First-principles data

At the r2SCAN+rVV10 level, CoTa2S6 [C2/m] shows a mh* (DOS) of 4.0 m0, a 300 K effective density of valence-band states NV of 2e+20 per cm³ and an energy offset ΔE to the next same-spin valence band of 0.16 eV.
According to r²SCAN, Pd₄Sr₂Sb₃ [Cmce] has a volume per atom of 22.1 A^3/atom.
At the r2SCAN+rVV10 level, AlBi₂Se₄Br [C2/m] shows an E_form of -0.68 eV/atom.
At the r²SCAN level, Zr₃As₄ [I4̄3d] shows a volume per atom of 19.4 A^3/atom.
At the r²SCAN level, Cu₄Pd₅Fe [P4/mmm] shows a density of states at the Fermi level of 0.36 per eV per atom.
According to r²SCAN, CaY2CuAu2In3 [Amm2] has a shear modulus μ of 41.8 GPa, a Young modulus of 107 GPa, a Poisson's ratio ν of 0.28, a crystallographic density Dx of 8.45 g/cc, a bulk modulus of 78.9 GPa and a universal elastic anisotropy index of 0.70.
According to r²SCAN, RhKTe₂ [P3̄m1] has a hole eff. mass (directional harmonic avg.) of 0.652 m0.
At the r2SCAN+U level, V₂O₆As [P2₁2₁2₁] shows an E_form of -2.12 eV/atom.
At the HSE level, BaNb2V2O11 [R-3m] shows a computed Eg of 3.58 eV.
At the r²SCAN level, CdBeGe₂P₄ [I4̄] shows a bulk modulus of 82 GPa.
According to r²SCAN, Cu₃Bi₂O₈ [P2₁/c] has an E_form of -0.79 eV/atom.
According to r²SCAN, SrRhPdGe2 [P4/nmm] has a number of 4d electrons per rhodium atom in filled states of 8.4, a rhodium 4d band centre (filled states only, Fermi level at zero) of -2.79 eV, a number of 4d electrons per palladium atom in filled states of 9.3, a palladium 4d band centre (filled states only, Fermi level at zero) of -3.54 eV, a number of 4s electrons per germanium atom in filled states of 1.5 and a germanium 4s band centre (filled states only, Fermi level at zero) of -8.77 eV.
At the r2SCAN+rVV10 level, copper monotelluride [P4/nmm] shows a visible light transmittance of a 10 nm film of 78 %, a hyperbolic bandwidth of 0.03 eV and a mean interband ε″ (800–2500 nm) of 20.
According to r2SCAN+rVV10, Ni₅SbSe₂ [I4/mmm] has a N(EF) with SOC of 0.66 per eV per atom.
According to GGA-PBEsol, UYO₄ [P4/mmm] has an a of 3.735 Å, a cell parameter along the c axis of 5.306 Å, a crystallographic density Dx of 8.771 g/cc, a mean distance to the closest neighbouring atom of 2.268 Å, a minimum distance from Y to its nearest neighbors of 2.325 Å and a maximum first-shell bond length around yttrium of 2.325 Å.
According to r2SCAN with HSE06 band edges, N_O in ordered Sr₀.₂Ca₀.₈O [C2/m] (2c position, (x, y, z) = (0, 0, 0.5)) has a ZPL energy for electron capture by the 0 charge state of 2.75 eV, a relaxation energy E_rel (electron capture, initial charge 0) of 0.89 eV, a mean phonon energy of the q → q − 1 electron-capture transition with q = 0 of 53 meV, a Huang–Rhys factor (lower bound) for electron capture in the 0 charge state of 16.8, a classical electron capture barrier ΔEb (initial charge 0) of 0.98 eV and a photoluminescence peak energy for radiative recombination of a conduction-band electron with the defect in charge state 0 of 1.87 eV.
According to r²SCAN, HfZr2Ga3Al6 [Fmmm] has a crystallographic density Dx of 5.854 g/cc, a mean distance to the closest neighbouring atom of 2.754 Å, an a of 5.516 Å, a b-axis lattice constant of 9.091 Å, a cell parameter along the c axis of 16.56 Å and a mean Hf–neighbor distance (12 nearest neighbors) of 2.914 Å.
According to r2SCAN+rVV10 with HSE06 band edges, Sr₃P₂O₈(0001) (R3̄m) on top of Ta₂O₅(100) (C2/c) has a valence band lineup (Sr₃P₂O₈ measured from Ta₂O₅) of 0.89 eV and a conduction band lineup (Sr₃P₂O₈ measured from Ta₂O₅) of 3.74 eV.
According to PET-OMAD-S (machine-learned potential), Si4CSn2Ge [P1] (Cm order with 67% unlike pairs) has a volume per atom of 20.4 A^3/atom.
At the r²SCAN level, Rh₃CaSi₇ [R3̄c] shows a real part of the dielectric function at 633 nm of 8.6 and an ε″(633 nm) of 18.
According to r²SCAN, the (0001) face of Nb₄TiS₈ [P6₃/mmc] (outermost layer a half-occupied layer of Ti, subsurface 4 S) has a tensile surface stress τ averaged over in-plane directions of -0.3 N/m.
At the r²SCAN level, MoNi6Ga [P4/mmm] shows a hyperbolic bandwidth of 0.00 eV and a mean interband ε″ (800–2500 nm) of 58.
According to r²SCAN, NbSb [Cmcm] has a computed band gap with SOC of 0.00 eV.
At the r²SCAN level, barium triselenide [P4̄2₁m] (uniaxially strained by +3.6% along [100]) shows a volume per atom of 29.3 A^3/atom. In the lab, unstrained BaSe3 (P-421m) shows a volume of 28.15 Å³/atom (diffraction).
According to r2SCAN+U, NaCoC₂O₆ [R3̄] has an absolute value of the nuclear quadrupole coupling constant of oxygen of 7.83 MHz and a highest zero-field quadrupole resonance frequency of the O nuclei of 2.11 MHz.
At the r²SCAN level, ordered HfIn₀.₅Ga₀.₅ [P4/mmm] shows a bulk modulus of 113 GPa.
According to r2SCAN+rVV10, CeSe2Br2 [P-1] has a number of 5d electrons per cerium atom in filled states of 2.1, a number of 4f electrons per cerium atom in filled states of 1.0, a centre of gravity of the occupied Ce 4f states with respect to the top of the valence band of -0.92 eV, a number of 4p electrons per selenium atom in filled states of 4.1, a centre of gravity of the occupied Se 4p states with respect to the top of the valence band of -2.31 eV and a number of 4p electrons per bromine atom in filled states of 5.3.
According to rev-vdW-DF2, Hf substituting for Ti in Ti2Co3Ni [R-3m] (1 in 8) (remark: doubtful: it includes the strain energy of another functional's geometry) has a ΔE_sub of 0.16 eV.
According to r²SCAN, GaV₂C [P6₃/mmc] (+3.6% strain along the [112̄0] axis, no transverse cell relaxation) has a frequency of the lowest Γ-point optical mode (negative values denote imaginary frequencies) of 93.76 cm⁻¹.
At the r2SCAN with HSE06 band edges level, V_O in triclinic CaGe₂O₅ (2i site at (0.07, 0.93, 0.25), under the growth conditions most favorable for the defect) (remark: further charges may be stable) shows a formation energy with the Fermi level at midgap of 0.65 eV.
At the PET-OMat-S (machine-learned potential) level, GaRuTi [P6̄2m] shows a frequency of the lowest Γ-point optical mode (negative values denote imaginary frequencies) of 89.44 cm⁻¹.
According to r2SCAN with HSE06's shift, amorphous SnSbTe (atomic ratio Sn:Sb:Te = 10:14:76) (remark: a learned potential made the glass) has an index of refraction (n) for 1550 nm light of 5.004.